We ran SevenNet-0 (machine-learned potential) on Zn3InBiSe6 in R3 and found that its formation energy is -0.56 eV/atom. When Nb2WSiGe in Pmc21 is calculated with MACE-MPA-0 (machine-learned potential), the formation energy is -0.36 eV/atom. When NaCuMnTe2 in P3m1 is calculated with BEEF-vdW, the formation energy is -0.40 eV/atom. When K2PbCuCl6 in P21/c is calculated with r2SCAN+U+rVV10, the formation energy is -1.51 eV/atom. We ran vdW-DF2 on strontium dihydroxide in Pnma and found that its formation energy is -1.99 eV/atom. When Sr(OH)2 (Pnma) is measured, the formation enthalpy is -228.7 kcal/mol (298 K). When TlAgAcCl5 in C2/c is calculated with r2SCAN+rVV10, the formation energy is -1.83 eV/atom. We ran r2SCAN on Fe8N in Fm-3m and found that its formation energy is 0.08 eV/atom. In the lab, Fe8N (phase not stated) shows a formation enthalpy of -11.286 kJ/mol (298 K). When TaFeGe in Pnma is calculated with PBEsol, the formation energy is -0.39 eV/atom. We ran r2SCAN on ScIn3S6 in R3 and found that its formation energy is -1.09 eV/atom. We ran r2SCAN+rVV10 on ThPuBr5 in P21/m and found that its formation energy is -1.82 eV/atom. When Ni4Pt3 in R-3m is calculated with r2SCAN, the formation energy is -0.07 eV/atom. When Tl3SeCl in C2/m is calculated with r2SCAN+rVV10, the formation energy is -0.68 eV/atom. We ran PBEsol on TaSiP in P4/nmm and found that its formation energy is -0.72 eV/atom. We ran r2SCAN+rVV10 on Tl3SnBr6 in R-3 and found that its formation energy is -0.85 eV/atom. We ran r2SCAN on BeZrN2 in P3m1 and found that its formation energy is -1.37 eV/atom. We ran PBEsol on scheelite-type BaMoO4 in I41/a and found that its formation energy is -2.60 eV/atom. Experiment gives it a formation enthalpy of -1550 kJ/mol (scheelite, tetragonal, powder, 298.15 K, solution calorimetry). When Cu2SiS2Te in Imm2 is calculated with revTPSS (remark: doubtful: it includes the strain energy of another functional's geometry), the formation energy is -0.22 eV/atom. When Pb2NbO2(SeO3)2Cl in P21 is calculated with r2SCAN+D3, the formation energy is -1.59 eV/atom. We ran r2SCAN on Ni2IrPdSi2 in P4mm and found that its formation energy is -0.60 eV/atom. We ran r2SCAN on ordered Zr2Sn0.5Ge0.5 in P4/mcc and found that its formation energy is -0.64 eV/atom. We ran r2SCAN on KSm(SO4)2 in P-1 and found that its formation energy is -2.27 eV/atom. When PdAuIn in Imma is calculated with LDA (remark: doubtful: it includes the strain energy of another functional's geometry), the formation energy is -0.27 eV/atom. When TlCdCo2Br8 in P-1 is calculated with r2SCAN+U+rVV10, the formation energy is -0.66 eV/atom. We ran r2SCAN on Na3Dy2HoS6 in C2/m and found that its formation energy is -2.15 eV/atom. We ran SG4 on Y4ZnAl3 in P4/mmm and found that its formation energy is -0.42 eV/atom. When TlHgO in C2/m is calculated with HSE06, the formation energy is -0.40 eV/atom. We ran r2SCAN on Cr3Fe2N in P41212 and found that its formation energy is -0.05 eV/atom. We ran r2SCAN on Sc3ZnGa in Cmcm and found that its formation energy is -0.44 eV/atom. We ran r2SCAN+rVV10 on CuInUTe3 in Cmcm and found that its formation energy is -0.59 eV/atom. When titanium orthosilicate in Cmmm is calculated with LDA, the formation energy is -3.26 eV/atom. When Cu3AlAs2 in I-42d is calculated with r2SCAN+rVV10, the formation energy is -0.04 eV/atom. We ran r2SCAN on Sn4(PO4)3 in R3c and found that its formation energy is -1.93 eV/atom.